Calculated properties

r2SCAN meta-GGA gives CaCdO2 (R-3m) a density of 5.74 g/cm³ and an energy above competing phases of 1 meV/atom. r2SCAN meta-GGA predicts that amorphous silicon-nitrogen-hydrogen (42 at.% Si, 32 at.% N and 26 at.% H, mass density 2.024 g cm⁻³) (remark: a learned potential made the glass) has a static dielectric constant of 7.101. In the lab, Lu2V2O7 (pyrochlore, Fd-3m) shows a saturation moment per atom of 0.169 μB (4.2 K). vdW-DF gives pyrochlore Lu₂V₂O₇ (spins alternating (001) planes) a net magnetic moment of 0.00 μB per atom. r2SCAN meta-GGA gives the (001) surface of Cu2InSn (Pmmn) (14.2 Å film) a mean distance to the nearest neighbour of 2.568 Å, a distance between the film's outermost nuclei of 12.55 Å and a shortest distance between two atoms of 2.463 Å. r2SCAN+rVV10 gives AlCl₂F (Immm) a calculated layer band gap of 6.13 eV. r2SCAN meta-GGA predicts that intermetallic Sc₄Ir₇Ga₆ (Im3̄m) has an electrons per atom (filled shells, Ga 4p) of 2.3 and a band centre from the Fermi level (filled shells, Ga 4p) of -3.24 eV. r2SCAN+U and HSE06 predicts that strontium calcium vanadium oxide (SrCa₃V₄O₁₂) (Pm) has an elastic constant (C11) of 303 GPa, an elastic constant (C12) of 137 GPa, an elastic constant (C13) of 120 GPa, an elastic constant (C22) of 271 GPa, an elastic constant (C23) of 116 GPa and an elastic constant (C33) of 308 GPa. r2SCAN meta-GGA gives magnesium hafnium platinum silicide (MgHfPt₄Si₂) (Amm2) a highest NQR line (Hf) of 150 MHz. DD-RSH-CAM predicts that substitutional H on the O site in B-tantalum pentoxide (site 8f at 0.11 0.45 0.97) (remark: further charges may be stable) has a zero phonon line (hole capture at charge 0) of 4.87 eV, a relaxation energy (hole capture at charge 0) of 0.90 eV, a mean phonon energy (hole capture at charge 0) of 96 meV, a lower bound on the Huang Rhys factor (hole capture at charge 0) of 9.3, a classical barrier to nonradiative capture (hole capture at charge 0) of 4.38 eV and an emission peak if radiative (hole capture at charge 0) of 3.97 eV. Experiment gives K0.5Bi0.5TiO3 (alloy, tetragonal, P4mm) a density of 5.77 g/cm³ (ceramic, 298 K, X-ray density, powder XRD Rietveld). r2SCAN meta-GGA gives potassium bismuth titanium oxide (KBiTi₂O₆) (I4mm) a density of 5.61 g/cm³, an energy above competing phases of 26 meV/atom and a cohesive energy of 5.61 eV/atom. r2SCAN meta-GGA predicts that silver gold selenide (AgAuSe₂) (P2₁/c) has an interband ε2 (3 eV) of 7.0 and an interband ε2 (5 eV) of 8.7. r2SCAN+U gives cobalt iron rhodium oxide (CoFeRhO₄) (P4₁22) a magnetisation of 0.31 T. r2SCAN meta-GGA gives Na₄VO₄(OH) (Pnma) a hole mass (along b) of 12 m_e, a hole mass (along a) of 18 m_e and a hole mass (along c) of 20 m_e. r2SCAN+rVV10 shifted to the HSE06 gap gives Se₂F (P1) a refractive index at long wavelengths of 2.69, an electronic permittivity of 7.26, a refractive index at 589 nm of 3.43, a birefringence at long wavelengths of 0.971, a birefringence at 589 nm of 2.289 and an onset of direct absorption at 1 per μm of 1.88 eV. r2SCAN meta-GGA predicts that a (101)-oriented surface of strontium niobium oxide (Sr₂Nb₅O₉) (P4/mmm) (top layer half a plane of O, then Nb₂O₂, 2 O and SrNbO and, on the other side, top layer half a plane of O, then SrNbO, NbO, SrNbO, 2 O and Nb₂O₂) has a mean surface energy of 1.61 J/m² and a mean tensile surface stress averaged over directions of 2.2 N/m. r2SCAN meta-GGA gives intermetallic IrPt₂Zn₅ (I4/mmm) an interband ε2 (3 eV) of 9.7 and an interband ε2 (5 eV) of 8.1. a hybrid's calculation of manganese's light (HSE06 ΔSCF on r2SCAN+U's structure, scaled to measurement) gives Sr₃Zn₃Te₂O₁₂ (Ia3̄d) an energy of Mn²⁺'s emission of 2.32 eV. r2SCAN+rVV10 gives cubic magnesium sulfide (100)/tetragonal PZT 50/50 (110) [perovskite (100)] a work of separation of 0.783 J/m², a shortest distance across of 2.10 Å and an interface dipole of 0.291 eV. dielectric-dependent PBE0 predicts that amorphous Sc0.7Ba0.3O0.82N0.35 on AlGaAs2 (remark: a learned potential made the glass; this method failed its lab check) has a calculated insulator gap of 3.471 eV. PBEsol+DMFT predicts that intermetallic MnAgGa₂ (P4/mmm) has a largest lasting moment of a d shell in the paramagnet of 2.411 μB and a largest instantaneous moment of a d shell of 2.879 μB. r2SCAN+rVV10 gives intermetallic BaRh (R3̄m) a mean Bader basin volume (Ba) of 44.8 Å³ and a mean Bader basin volume (Rh) of 25.7 Å³. r2SCAN meta-GGA gives gold scandium oxide (Au₃ScO₆) (P1̄) a shear modulus of 39.3 GPa, a Young's modulus of 106 GPa, a Poisson ratio of 0.35, a density of 9.01 g/cm³, a hydrostatic bulk modulus of 88.5 GPa and a universal anisotropy index of 9.2. r2SCAN meta-GGA gives NiSbTe (Pmn2₁) an elastic constant (C11) of 145 GPa, an elastic constant (C12) of 60.9 GPa, an elastic constant (C13) of 40.7 GPa, an elastic constant (C22) of 136 GPa, an elastic constant (C23) of 66.2 GPa and an elastic constant (C33) of 164 GPa. r2SCAN meta-GGA predicts that intermetallic Ca₅YZn₆ (Cmmm) has a shear modulus of 28.0 GPa, a Young's modulus of 68.2 GPa, a Poisson ratio of 0.22, a density of 3.93 g/cm³, a hydrostatic bulk modulus of 40.6 GPa and a universal anisotropy index of 0.56. r2SCAN meta-GGA gives rhodium iridium silicide (RhIr₃Si₂) (P2₁/m) a net magnetic moment of 0.00 μB per atom. DFT (PBEsol) gives strontium calcium silicide (SrCaSi) (P4₂/mmc) a lowest optical phonon at the zone centre (negative if imaginary) of 52.27 cm⁻¹. r2SCAN+U predicts that MnPd2F8 (C2/c) has a mean Bader charge (Mn) of 2.02 e, a mean Bader charge (Pd) of 1.41 e and a mean Bader charge (F) of -0.61 e. r2SCAN+rVV10 with HSE06 band edges predicts that tetragonal thulium oxyiodide (001) grown on monoclinic gallium oxide (100) (remark: 4f levels left out) has a valence offset (film less substrate) of 1.68 eV and a conduction offset (film less substrate) of 1.52 eV. r2SCAN+rVV10 predicts that In₄AsSe₃ (I4/mmm) has an elastic constant (C11) of 115 GPa, an elastic constant (C12) of 42.2 GPa, an elastic constant (C13) of 42.1 GPa, an elastic constant (C33) of 108 GPa, an elastic constant (C44) of 23.4 GPa and an elastic constant (C66) of 24.5 GPa. HSE06 hybrid DFT predicts that AgCu₂SbTe₄ (I4̄2m) has a calculated band gap of 0.00 eV. G₀W₀@r2SCAN gives Sr₃GeO₅ (I4cm) an electrons' onset of fast impact ionisation by G0W0 of 10.97 eV, a calculated band gap by G0W0, as the ionisation rates use it of 5.32 eV, a holes' onset of fast impact ionisation by G0W0 of 13.9 eV and a lifetime of electrons 15 eV above the conduction bottom by G0W0 of 1.47 fs. In experiments on unstrained CuAlS2 (I-42d), the volume is 18.38 Å³/atom (diffraction). HSE06 hybrid DFT gives chalcopyrite copper aluminum disulfide (I4̄2d) (-0.5% biaxial strain in the (001) plane) a volume of 18.5 Å³ per atom.